DFT results

PBE gives CoBaF$_{4}$ in Cmc2$_{1}$ a calculated direct gap E$_{g}$^dir of 0.76 eV. r2SCAN predicts that SnTiBa$_{2}$O$_{6}$ in Fm$\bar{3}$m (temperature: 600, doping: 21) has a complexity factor N$_{v}$*K* for n-type doping of 10²¹ carriers/cm³ at 600 K of 2.1, a ratio of the maximum n-type power factor along the best axis to the worst-axis power factor at the same carrier concentration and 600 K of 1.0, a hole complexity factor at 600 K and p = 10²¹ cm⁻³ of 4.2 and a p-type PF_best/PF_worst at 600 K and the optimal doping for the best axis of 1.0. r2SCAN+rVV10 predicts that MgLiN in R$\bar{3}$m has a mean atomic volume of 10.3 Å³ per atom. PBEsol predicts that PbHCl in P4/nmm has a harmonic average of the effective mass of holes over crystal directions of 0.370 m0, a shear modulus (VRH average) of 22.21 GPa, an aggregate Young's modulus Y (VRH) of 57.68 GPa, a C11 of 83.32 GPa and a C12 of 41.33 GPa. r2SCAN predicts that MnVTi in P4/nmm has a theoretical density of 6.01 g/cc, a cohesive energy of 4.28 eV/atom and a D(E$_{F}$) of 0.983 per eV per atom. PBEsol gives antifluorite Li$_{2}$S a mean atomic volume of 15.1 Å³ per atom. Experimentally, it has a volume of 15.62 Å³/atom (diffraction). PBEsol predicts that ordered HgTe$_{0.5}$S$_{0.5}$ in P$\bar{4}$m2 has a shear modulus (VRH average) of 11.73 GPa, an aggregate Young's modulus Y (VRH) of 32.59 GPa, an ω$_{max}$(Γ) of the simulation cell of 236.0 cm^-1, a ΔE$_{mix}$ vs. F$\bar{4}$3m HgTe and F$\bar{4}$3m HgS of 31.09 meV atom⁻¹, a VRH Poisson's ratio of 0.390 and a longitudinal wave speed c$_{L}$ in a polycrystal of 2.885 km s⁻¹. r2SCAN+rVV10 predicts that GdBa$_{2}$KTe$_{4}$ in I4/mmm has a mean atomic volume of 39.4 Å³ per atom.